Calculated properties

Bi2SiO5 (#15), holes by HSE06 + SOC -> thermoelectric power at 600 K and a carrier density of 1e+18 cm⁻³ 796 uV/K, thermoelectric power at 600 K and a carrier density of 1e+19 cm⁻³ 598 uV/K, thermoelectric power at 600 K and a carrier density of 1e+20 cm⁻³ 399 uV/K, thermoelectric power at 600 K and a carrier density of 1e+21 cm⁻³ 200 uV/K
rhodium indium lead sulfide Rh3InPbS2 (#166), holes by HSE06 + SOC -> maximum PF/τ at 300 K 2.0 ×10¹⁰ W/(m K² s), maximum PF/τ at 600 K 5.8 ×10¹⁰ W/(m K² s), maximum PF/τ at 900 K 9.3 ×10¹⁰ W/(m K² s)
Sb2Te3 (#12) by r²SCAN + SOC (remark: The undoped crystal's own electrons and holes change the coefficient by 10 μV/K or more up to 10¹⁹ per cm³ at 600 K and up to 10²⁰ at 900 K, and the second set's often at heavier doping and lower temperature too. Those values, of which some even have their sign reversed, hang on the gap, and on giving electrons and holes the same relaxation time. r2SCAN usually makes a gap too narrow. HSE06 gives these bands a gap of 0.38 eV) -> zero-doping Seebeck coefficient at 300 K in the third most conductive principal direction -392 uV/K, zero-doping Seebeck coefficient at 600 K in the third most conductive principal direction -113 uV/K, zero-doping Seebeck coefficient at 900 K in the third most conductive principal direction -6 uV/K
Y2H2S (#164) by DFT (r2SCAN) -> spectral position of the reflectivity minimum 510 nm, minimum reflectance of the dip 38 %
Au7GeBi2 (#115) by DFT (r2SCAN) -> CIE L* 86, CIELAB a* (+ red, − green) 1, CIE 1976 b* coordinate 6, CIE 1976 a,b chroma 7
zirconium carbide Zr6C5 (#12), N_C (site 1 of 3), 1/15 substitution by DFT (LDA) (remark: doubtful: it includes the strain energy of another functional's geometry) -> ΔE_sub -2.92 eV
manganese silicide Mn5Si (#38) by DFT (r2SCAN) -> magnetization 0.31 T, spin polarization of the density of states at the Fermi level -8 %
mercury fluoride HgF2 (#136) by DFT (r2SCAN) -> average volume per atom 16.7 A^3/atom [measured: HgF2 (Fm-3m): volume = 14.17 Å³/atom (diffraction)]
Y-Ni-Ga compound Y8NiGa2 (#12) by DFT (r2SCAN) (remark: metallic, and in good metals electrons carry most of the heat) -> Pugh's ratio B/G 2.27, longitudinal wave velocity 4.01 km s⁻¹, sound velocity v_T (shear mode) 2.12 km s⁻¹, average sound speed v_avg 2.36 km s⁻¹, characteristic Debye temperature Θ 236 K, κ_ph,min 0.52 W/(m K)
ZrSeS on PtS2 by r²SCAN+rVV10 with HSE06 band edges -> conduction-band edge of ZrSeS above that of PtS2 -0.592 eV
cesium sodium ytterbium chloride Cs2NaYbCl6 (#225), biaxially strained by -1.2% in the (001) plane by SOGGA11-X (remark: 4f levels left out) -> calculated direct gap E_g,dir 8.468 eV
Ni-Co compound NiCo2 (#227) by BEEF-vdW -> bulk modulus K 172 GPa
SnSbSe (#166) by r²SCAN+rVV10 -> ΔE_f -0.26 eV/atom
Mg3ZnTe4 (P-43m), electrons by HSE06 + SOC -> maximum power factor divided by relaxation time at 900 K with a Seebeck coefficient magnitude of at least 100 μV/K 17 ×10¹⁰ W/(m K² s)
cerium tungsten oxide Ce4WO10 (#87) by r²SCAN+U -> principal component of the electric field gradient at the tungsten site 0.53 ×10²¹ V/m², EFG asymmetry parameter η at the W site 0.00
scandium indium sulfide ScInS2 (#160), biaxially strained by -2.4% in the (0001) plane by hybrid DFT (HSE06) -> average volume per atom 21.9 A^3/atom
Sc-Ni-In compound ScNi2In2 (#164) by DFT (r2SCAN) -> ρ_calc 7.42 g/cm3, energy above the convex hull of competing phases 13 meV/atom, E_coh 4.03 eV/atom, DOS(E_F) 0.34 per eV per atom
film of YPt3 on 6H-SiC (0001) by r²SCAN with HSE06 band edges (remark: this method failed its lab check) -> φ_Bn 1.16 eV, φ_Bp 1.75 eV
amorphous Si0.9Hf0.1O1.45N0.36/4H-SiC stack by r²SCAN with hybrid band edges (remark: a learned potential made the glass; this method failed a lab check: barrier for electrons) -> conduction-band edge of Si0.9Hf0.1O1.45N0.36 above that of 4H-SiC 2.881 eV
V-Mo compound V5Mo3 (#123), (110) slab, film 10.7 angstroms in thickness by hybrid DFT (HSE06) -> density of states within about 0.2 eV of the Fermi energy 0.658 states/eV per atom
gallium rhodium molybdenum oxide GaRhMoO6 (#102) by r²SCAN shifted to the HSE06 gap -> long-wavelength refractive index 2.88, electronic contribution to the dielectric constant 8.30, index of refraction n for 589 nm light 3.45, Δn(λ → ∞) 0.043, refractive-index anisotropy at 589 nm 0.015, photon energy at which the direct absorption coefficient reaches 1 μm⁻¹ 1.60 eV
C18H18Br2N2 (#14), S_N, μ_i fixed by the host's decomposition phases by r²SCAN+rVV10 with HSE06 band edges (remark: Its formation energy is below zero at every Fermi level, so either the crystal takes up this defect in bulk, or a competing phase that would limit it isn't listed) -> defect formation energy with E_F halfway between the VBM and CBM -0.51 eV
yttrium nickel carbide YNiC2 (#38) by DFT (r2SCAN) -> volume-normalised absorption cross-section of a small spherical particle in water over 400–700 nm 15 μm²/μm³, volume-normalised absorption cross-section of a small spherical particle in water over 700–1350 nm 7.6 μm²/μm³
scandium manganese niobium oxide Sc2MnNbO7 (#8) by PBEsol+DMFT -> largest screened d-shell local moment in the paramagnetic phase 3.832 μ_B, largest instantaneous d-electron local moment 3.920 μ_B
Mn-Ru-Ga compound MnRu5Ga4 (#123) by DFT (r2SCAN) -> density of states at the Fermi energy 0.64 per eV per atom
mercury palladium fluoride Hg2PdF4 (#71) by hybrid DFT (HSE06) -> calculated energy gap 2.89 eV
TiAl (101) on KBrO3 (11-20) by r²SCAN+rVV10 (remark: this method failed a lab check: work of separation) -> W_sep 6.15 J/m²
yttrium zirconium arsenide YZrAs (#139) by DFT (r2SCAN) -> average volume per atom 22.1 A^3/atom
lutetium scandium nitride LuSc2N3 (#164) by hybrid DFT (HSE06) -> calculated energy gap 0.84 eV
rubidium sodium tungsten sulfide RbNaWS4 (#11) by r²SCAN+rVV10 -> first-neighbor distance r(W–S) 2.18 Å, first-neighbor distance r(Na–S) 2.89 Å, first-neighbor distance r(Rb–S) 3.28 Å
titanium ruthenium oxide TiRuO4 (#14) by DFT (r2SCAN) -> ρ_calc 5.65 g/cm3, energy above the convex hull of competing phases 50 meV/atom, E_coh 5.93 eV/atom
Mo5Pd (Cmmm), on the lattice of Nb5Pd by rVV10 -> density of states within about 0.2 eV of the Fermi energy 1.066 states/eV per atom